DFT results

r2SCAN+rVV10 gives Br8 Ce1 Rb2 (C2/m, No. 12) a shortest Br–Br bond length of 2.41 Å, a minimum Ce–Br interatomic distance of 2.78 Å and a minimum Rb–Br interatomic distance of 3.33 Å.
PBEsol+SOC predicts that B4 Fe1 Ni7 (Cmm2, No. 35) (+4.5% shear strain between [001] and [010]) has a DOS within ~0.4 eV of EF of 0.706 states/eV per atom, a largest single-site spin moment (m_max) of 1.636 μB and a maximum absolute m_orb over all atomic sites of 0.023 μB.
r2SCAN predicts that O12 U1 Y6 (R-3, No. 148) has a ΔEf of -3.83 eV per atom.
RPA@r2SCAN predicts that NbNi (P4/mmm) has a ΔEf of -0.11 eV per atom. Experiment gives Nb6.5Ni6.5 (alloy, R-3m) a formation enthalpy of -293.8 kJ/mol (calorimetry).